Calculated properties

| formula | space group | case | theory | remark | result | experimental value |
|---|---|---|---|---|---|---|
| C4H6N4O4 | R-3 | at 6 GPa | MACE-MPA-0+D3(BJ) (machine-learned potential) | - | cell volume per atom 8 Å3/atom | C4H6N4O4 (R-3) at ambient pressure: volume 9.41 Å³/atom (293 K, diffraction) |
| cassiterite (tin dioxide) | - | molybdenum substitutional on tin | HSE | further charges may be stable | zero-phonon line energy E_ZPL for capture of an electron by the defect with charge +2 1.70 eV; Franck-Condon shift dFC for capture of an electron by a center of charge +2 0.83 eV; average vibrational quantum for electron capture by a centre of charge +2 80 meV; HR factor S, lower limit (e⁻ capture, charge state +2) 10.3; configuration-coordinate crossing-point barrier for electron capture by the +2 charge state 0.23 eV; photoluminescence peak energy for radiative recombination of a conduction-band electron with the defect in charge state +2 0.87 eV | - |
| (101)-oriented Fe2YSi2 surface | I4/mmm, tetragonal | terminated by half a plane of Y, with Fe beneath | r²SCAN | - | half the trace of the surface stress tensor (tensile positive) -0.1 N/m | - |
| aragonite-type lanthanum borate | - | - | r²SCAN | - | electron Fröhlich parameter αe 10.1; Fröhlich polaron coupling constant for holes 5.46; averaged LO-phonon energy ELO 57 meV | - |
| SmSI-type hafnium nitride chloride | - | - | r2SCAN+rVV10 | - | E above hull 0.0 meV atom⁻¹; cohesive energy of the solid 6.46 eV/atom; density 7.46 g/cm³; DFT+SOC formation energy -2.194 eV/atom | - |
| Hf2ZrNiPd3As4 | Pm | holes | r2SCAN + spin-orbit coupling | The undoped crystal's own electrons and holes change the coefficient by 10 μV/K or more up to 10²⁰ per cm³ at 300 K, up to 10²¹ at 600 K and up to 10²¹ at 900 K, and the second set's often at heavier doping and lower temperature too. Those values, of which some even have their sign reversed, hang on the overlap, and on giving electrons and holes the same relaxation time. r2SCAN can close a real gap. HSE06 gives these bands no gap | thermopower S with 1e+18 carriers/cm³ at 900 K 1 μV/K; thermopower S with 1e+19 carriers/cm³ at 900 K 2 μV/K; thermopower S with 1e+20 carriers/cm³ at 900 K 7 μV/K; thermopower S with 1e+21 carriers/cm³ at 900 K 37 μV/K | - |
| Al4Zn4Ba3 | I-43m, cubic | - | r²SCAN | - | position of the reflectivity dip 660 nm; reflectivity at the dip 51 % | - |
| Co7Fe9 | Pm-3m, cubic | - | r²SCAN | - | rate of change of the top mode's frequency with pressure 3.3 cm-1/GPa; mode Grüneisen parameter of the highest-frequency phonon 2.08; smallest Gruneisen parameter of phonon modes at 50 cm-1 and above 0.97; B0 203 GPa | - |
| Sn3Sc2Ba | C2/m, monoclinic | - | r²SCAN | the magnetic order is undecided | magnetic moment 0.0 μ_B/atom | - |
| (0001)-oriented ilmenite silver bismuthate surface | - | - | r2SCAN+rVV10 | - | WF 6.3 eV | - |
| (011)-oriented scandium pyrogermanate surface | P21/c, monoclinic | - | r²SCAN | - | surface energy per unit area 1.1 J m⁻² | - |
| AuV6 | R-3, rhombohedral | - | r²SCAN | - | ε1 at 633 nm -1.8; imaginary permittivity ε″ at 633 nm 25 | - |
| DyAsSe | Pnma, orthorhombic | - | r²SCAN | - | main component Vzz of the EFG tensor at As -32.0 ×10²¹ V/m²; EFG asymmetry (As) 0.20; magnitude of the As quadrupole coupling constant 240 MHz; highest-frequency As NQR line 121 MHz; main component Vzz of the EFG tensor at Se -4.04 ×10²¹ V/m²; EFG asymmetry (Se) 0.32 | - |
| Mg2BaH6 | P4/mmm, tetragonal | - | PBE0 | - | calculated bandgap energy 4.2 eV | - |
| InFe2BiO6 | R3, rhombohedral | evaluated at temperature T = 300 K | r2SCAN+U | - | phononic part of the thermal conductivity for heat flow along the crystallographic a axis 4.7 W/mK; phonon thermal conductivity along b 4.7 W/mK; phonon thermal conductivity parallel to c 4.0 W/mK | - |
| HgK2F5 | C2/c, monoclinic | - | r²SCAN | - | n(K 3p) per atom summed over filled states 6.0; centre of gravity of the occupied K 3p states with respect to the top of the valence band -10.73 eV; n(Hg 5d) per atom summed over filled states 9.5; centre of gravity of the occupied Hg 5d states with respect to the top of the valence band -5.21 eV; n(F 2p) per atom summed over filled states 5.7; centre of gravity of the occupied F 2p states with respect to the top of the valence band -2.44 eV | - |
| C19H13N | C2/c, monoclinic | - | r2SCAN+rVV10 | - | average Bader charge of C 0.03 e; average Bader charge of H 0.06 e; average Bader charge of N -1.29 e | - |
| KSb3O4Cl2 | Amm2, orthorhombic | - | r²SCAN | - | average electron effective mass 0.66 mₑ | - |
| In2Ni7Ca3 | R-3m, rhombohedral | - | r²SCAN | - | enthalpy of formation -0.1 eV/atom | - |
| Sr2CuZn4Ga3 | P-4m2 | - | r²SCAN | - | average atomic basin volume of strontium from Bader analysis 19.0 Å³; average atomic basin volume of copper from Bader analysis 18.2 Å³; average atomic basin volume of zinc from Bader analysis 18.9 Å³; average atomic basin volume of gallium from Bader analysis 22.1 Å³ | - |
| ZnMgS2 | P-4m2, tetragonal | - | r²SCAN | - | largest electro-optic tensor element rij 0.95 pm/V; maximum electro-optic figure of merit n³r 9.23 pm/V; max. EO figure of merit n³r/εr (εr parallel to the field) 1.28 pm/V | - |
| IrNiNb6 | Pm-3, cubic | - | r²SCAN | - | Fermi-level density of states 0.72 per eV per atom | - |
| MgHgS2 | P-4m2 | - | GGA-PBEsol | - | directionally averaged hole effective mass (harmonic mean) 0.343 mₑ; isotropic shear modulus μ (Hill approximation) 16.69 GPa; Young's modulus E in the Hill approximation 45.73 GPa; elastic constant C11 90.11 GPa; elastic constant C12 38.85 GPa | - |
| Fe3Al | Fm-3m | - | r²SCAN | - | Drude plasma energy ħΩ_p 6.48 eV; root mean square (RMS) electron velocity on the Fermi surface 4.01 ×10⁵ m/s; ρλ 7.22 ×10⁻¹⁶ Ω m²; transport spin polarization 75 % | - |